Calculated properties

Within r²SCAN+rVV10 with independent particles and HSE06's gap, where absorption reaches 1 per μm, Zn2SnSeSCl4 [Pcca] (remark: by direct transitions alone, 0.30 eV above the indirect gap) is found to have a photon energy at which absorption reaches 1 per μm of 2.61 eV.
The (11-2) surface of Pr(SO4)Cl [P21/c, no. 14] (O termination above O, from the bulk band edges) was studied in r2SCAN (remark: 4f levels left out), where its surface ionization energy equals 8.2 eV.
The 119Sn Mössbauer effect in TiTa2Sn [Cmcm, no. 63] was studied in r2SCAN, where its isomer shift against CaSnO3 or SnO2 (Sn) equals 1.69 mm/s, its quadrupole splitting (Sn) equals -0.72 mm/s, its field gradient Vzz (Sn) equals 8.24 ×10²¹ V/m² and its field gradient's asymmetry (Sn) equals 0.59.
Within r²SCAN+U, Cu3Sn2Ta2O12 [Pn-3, no. 201] (remark: the magnetic order is undecided) is found to have a largest atomic moment of 0.70 μB, a magnetisation of 0.00 T and a lead of parallel spins over the best other order of -0.2 meV per magnetic atom.
TaNi4 [I4/m, no. 87] was studied in r2SCAN, where its net magnetic moment equals 0.1 μB/atom.
Y3MgCo2 [P4/mmm, no. 123] was studied in r2SCAN, where its mean Bader basin volume (Y) equals 18.2 Å³, its mean Bader basin volume (Mg) equals 28.8 Å³ and its mean Bader basin volume (Co) equals 25.8 Å³.
HfNb2CN2 [Immm, no. 71] was studied in r²SCAN+SOC, where its formation energy equals -1.2 eV/atom.
SrCr6S8 [R-3, no. 148] was studied in r2SCAN, where its quadrupole coupling size (Cr) equals 6.51 MHz and its highest NQR line (Cr) equals 3.73 MHz.
Co2Ga2Sn [P-3m1, no. 164] was studied in r2SCAN, where its mean Bader charge (Co) equals -0.42 e, its mean Bader charge (Ga) equals 0.24 e and its mean Bader charge (Sn) equals 0.35 e.
NpO2F2 [R-3m, no. 166] was studied in HSE06, where its calculated band gap equals 3.6 eV.
Within r2SCAN, PbTi3O7 [P21/m, no. 11] is found to have a distance to the next valence band of 0.00 eV.
Within PET-MAD-S 1.6+D3(BJ) (machine-learned potential), CsK2InCl6 [R3, no. 146] is found to have a lowest optical phonon at the zone centre (negative if imaginary) of 36.26 cm⁻¹.
Ca4Ni4Ga [C2/m, no. 12] was studied in HSE06, where its formation energy equals -0.2 eV/atom.
MnPd12Cu6 [R-3, no. 148] was studied in r2SCAN, where its volume equals 14 Å³/atom.
Within BEEF-vdW, TiCoGe [P-62m, no. 189] (biaxially strained by +2.4% in the (0001) plane) (remark: doubtful: the average over energy may be far from the value at the Fermi level itself, and can even change the other way) is found to have a density of states within about 0.2 eV of the Fermi level of 0.838 states/eV per atom.
Ca4Al3CrSiBO14 [P1, no. 1] was studied in r²SCAN+U, where its gap slope with pressure equals -3.9 meV/GPa, its calculated gap slope with log volume equals 0.43 eV, its calculated least direct gap slope with log volume equals 0.45 eV, its log moment slope with log volume equals 0.07 and its hydrostatic bulk modulus equals 109 GPa.
Within r²SCAN+rVV10 with HSE06 band edges, the point defect V_Sn in Ca5Sn2As6 [Pbam, no. 55] is found to have a zero phonon line (hole capture at charge +1) of 0.48 eV, a relaxation energy (hole capture at charge +1) of 0.20 eV, a mean phonon energy (hole capture at charge +1) of 21 meV, a lower bound on the Huang Rhys factor (hole capture at charge +1) of 9.6, a classical barrier to nonradiative capture (hole capture at charge +1) of 0.09 eV and an emission peak if radiative (hole capture at charge +1) of 0.27 eV.
Within DD-RSH-CAM, NaLi2InP2 [P-3m1, no. 164] is found to have a calculated smallest direct gap of 1.290 eV.
CeCr2Si2C [P4/mmm, no. 123] (without spin polarization) was studied in r2SCAN, where its volume equals 14 Å³/atom. In the lab, CeCr2Si2C (P4/mmm) shows a volume of 14.20 Å³/atom (diffraction).
Within r2SCAN, CaY2Al9 [R-3m] is found to have a permittivity at 633 nm (ε1) of -13 and a permittivity at 633 nm (ε2) of 27.
Hole-type charge carriers in KSnAs [P63mc, no. 186] was studied in r²SCAN + spin-orbit coupling (remark: The undoped crystal's own electrons and holes change the coefficient by 10 μV/K or more up to 10¹⁸ per cm³ at 900 K, and the second set's often at heavier doping and lower temperature too. Those values hang on the gap, and on giving electrons and holes the same relaxation time. r2SCAN usually makes a gap too narrow. HSE06 gives these bands a gap of 0.87 eV), where its Seebeck coefficient at 600 K (doping 1e+18 per cm³) equals 536 μV/K, its Seebeck coefficient at 600 K (doping 1e+19 per cm³) equals 341 μV/K and its Seebeck coefficient at 600 K (doping 1e+20 per cm³) equals 160 μV/K.
Within HSE06+D3(BJ), the point defect V_S^0 (next to 2 Sn and 1 Ti) in HfTi2SnS8 [P2/m, no. 10] (24 atoms per supercell, pure elements as reference) (remark: doubtful: it includes the strain energy of another functional's geometry) is found to have a formation energy of 2.1 eV.
Within LDA, the point defect Sb_S (site 1 of 2) in a sheet of ZrTiSnS6 (1-in-24 replacement) (remark: doubtful) is found to have a work function of 5.9 eV.
Within r2SCAN, Mg2NiPt [Cmmm, no. 65] is found to have a resistivity times mean free path along worst axis of 15.8 ×10⁻¹⁶ Ω m².
Within MACE-MPA-0+D3(BJ) (machine-learned potential), Li2TeBr6 [P-31m] is found to have a volume of 27 Å³/atom.
Within r2SCAN, ilmenite NaSbO3 [R-3] is found to have a calculated least direct gap with spin-orbit coupling of 3.78 eV. When it is measured, the band gap is 3.6 eV (ilmenite).
MnP3O9 [Cc, no. 9] was studied in r²SCAN+U, where its elastic constant (C46) equals 9.6 GPa.
Within r2SCAN, Ca2RuPtN [P4/mmm] is found to have a states at the Fermi level per eV per atom of its element (Ca 3d) of 0.18, a states at the Fermi level per eV per atom of its element (Ru 4d) of 0.79, a states at the Fermi level per eV per atom of its element (Pt 5d) of 0.25 and a states at the Fermi level per eV per atom of its element (N 2p) of 0.20.
Within r²SCAN+rVV10, NpHI2 [Cm, no. 8] is found to have a hole mass (along a) of 8.9 m_e and a hole mass (along b) of 20 m_e.
SrCaRhCu [Amm2, no. 38] was studied in r2SCAN (remark: metallic, and in good metals electrons carry most of the heat), where its bulk over shear modulus equals 1.93, its longitudinal sound speed equals 3.69 km/s, its transverse sound speed equals 2.04 km/s, its mean sound speed equals 2.28 km/s, its Debye temperature equals 233 K and its minimum lattice thermal conductivity equals 0.51 W/(m K).
α-Li3BN2 (at 10 GPa) was studied in r2SCAN, where its calculated band gap equals 4.2 eV.
Within r2SCAN, Na2BrCl [R-3m, no. 166] is found to have a formation energy of -1.9 eV/atom.